{"formula": "wurtzite CdTe", "case": "+0.8% biaxial strain parallel to (10-10)", "xc": "r2SCAN", "theoretical bandgap energy [eV]": 1.12, "observed": "CdTe (P63mc): band gap 1.47 eV (film, UV-Vis absorption)"}
{"formula": "PbVZr", "sg": "I4/mmm, No. 139", "case": "cell parameters taken from ZrVSb", "xc": "PBEsol", "theoretical bandgap energy [eV]": 0.00}
{"formula": "Ru3Ta", "sg": "P-6m2, No. 187", "xc": "r2SCAN", "bulk resistivity at room temperature [micro-ohm cm]": 23.0}
{"formula": "Ru3La2Ge", "sg": "R-3m, No. 166", "xc": "PBEsol", "formation energy [eV/atom]": -0.35}
{"formula": "TiTl2Ge3O9", "sg": "P6_3/m, No. 176", "xc": "r2SCAN", "electron Fröhlich coupling constant": 4.05, "polaron binding energy E_pol (electron) [meV]": 180, "polaron effective mass m*_p (electron) [m_e]": 2.7, "hole–LO-phonon Fröhlich coupling α_h": 4.27, "polaron binding energy for holes [meV]": 195, "polaron mass for holes [m_e]": 3.9}
{"formula": "beta-LaS2", "case": "hole-type charge carriers", "xc": "HSE06+SOC", "Seebeck coefficient α for a doping density of 1e+18/cm³ at 600 K [uV/K]": 660, "Seebeck coefficient α for a doping density of 1e+19/cm³ at 600 K [uV/K]": 461, "Seebeck coefficient α for a doping density of 1e+20/cm³ at 600 K [uV/K]": 264, "Seebeck coefficient α for a doping density of 1e+21/cm³ at 600 K [uV/K]": 80}
{"formula": "In2SeS2", "sg": "P-3m1, No. 164", "case": "Se vacancy (VSe)", "xc": "r²SCAN+rVV10 with HSE06 band edges", "remark": "further charges may be stable; By its imaginary polar vibration the perfect crystal would distort at 0 K, and these numbers are for the undistorted form", "trap level E_t − E_v (2+/+) [eV]": 1.05, "trap depth E_c − E_t (2+/+) [eV]": 0.00, "trap level E_t − E_v (+/0) [eV]": 1.05, "donor ionization energy (+/0) [eV]": 0.00}
{"formula": "MoErO4Cl", "sg": "C2/m, No. 12", "case": "O vacancy (VO), Wyckoff position 4i (0.46, 0, 0.2)", "xc": "r²SCAN with HSE06 band edges", "remark": "further charges may be stable", "ZPL (h⁺ capture at q = +1) [eV]": 2.38, "reorganisation energy λ for hole capture by a centre of charge +1 [eV]": 1.24, "average phonon energy for hole capture in charge state +1 [meV]": 63, "lower-bound Huang-Rhys factor for capture of a hole by the defect with charge +1": 19.5, "classical barrier ΔE_b for non-radiative hole capture in the +1 charge state [eV]": 0.27, "peak photon energy emitted if hole capture by the +1 charge state is radiative [eV]": 1.15}
{"formula": "ceria (CeO2)", "sg": "Fm-3m", "case": "interstitial W", "xc": "HSE06", "ZPL of the conduction-band-to-defect transition (initial charge state +5) [eV]": 1.79, "Franck-Condon shift d_FC for capture of an electron by a center of charge +5 [eV]": 0.66, "mean phonon energy ħω for electron capture at q = +5 [meV]": 56, "classical energy barrier to non-radiative electron capture by the defect in charge state +5 [eV]": 0.49, "luminescence band maximum for radiative capture of an electron by the defect with charge +5 [eV]": 1.14, "spectral width of the emission at T = 300 K (e⁻ capture, initial q = +5) [eV]": 0.51}
{"formula": "IrRhLa4Te2", "sg": "P2/m, No. 10", "xc": "r²SCAN+rVV10", "mean imaginary dielectric constant ε₂ due to interband transitions at wavelengths of 800 to 2500 nm": 6.2}
{"formula": "Ag2PO3F", "sg": "C2/c, No. 15", "case": "F vacancy (VF)", "xc": "HSE06", "trap level E_t − E_v (+/0) [eV]": 1.72, "donor ionization energy (+/0) [eV]": 0.96, "acceptor ionization energy (0/−) [eV]": 1.73, "trap depth E_c − E_t (0/−) [eV]": 0.95}
{"formula": "CuAu3", "sg": "I4/mmm", "xc": "r2SCAN", "V_zz(Cu) [×10²¹ V/m²]": -0.10, "Cu quadrupolar asymmetry parameter η_Q": 0.00, "magnitude of C_Q(Cu) [MHz]": 0.507, "highest nuclear quadrupole resonance frequency of copper [MHz]": 0.253}
{"formula": "La2RhGa2", "sg": "C2/m", "xc": "r2SCAN", "absorptive part of the interband relative permittivity at 3 eV": 12, "absorptive part of the interband relative permittivity at 5 eV": 7.2}
{"formula": "Zr5HgIn4", "sg": "P4/mmm", "xc": "r2SCAN", "ε′(633 nm)": 3.2, "optical dielectric constant (imaginary part, 633 nm)": 16}
{"formula": "TaRhNi", "sg": "P63/mmc", "xc": "PBEsol", "C44 [GPa]": 66.15, "ν_H": 0.347, "longitudinal acoustic velocity (polycrystalline average) [km s⁻¹]": 5.258, "polycrystalline shear wave velocity [km s⁻¹]": 2.543, "θ_D^el [K]": 356.0}
{"formula": "PbTe", "sg": "P6_3/mmc, No. 194", "xc": "HSE06+SOC", "intrinsic a-axis conductivity normalised by the relaxation time τ at 300 K [×10¹⁸ per Ω m s]": 6.1, "intrinsic a-axis conductivity normalised by the relaxation time τ at 600 K [×10¹⁸ per Ω m s]": 9.4, "intrinsic a-axis conductivity normalised by the relaxation time τ at 900 K [×10¹⁸ per Ω m s]": 14, "intrinsic c-axis conductivity normalised by the relaxation time τ at 300 K [×10¹⁸ per Ω m s]": 16, "intrinsic c-axis conductivity normalised by the relaxation time τ at 600 K [×10¹⁸ per Ω m s]": 25, "intrinsic c-axis conductivity normalised by the relaxation time τ at 900 K [×10¹⁸ per Ω m s]": 36}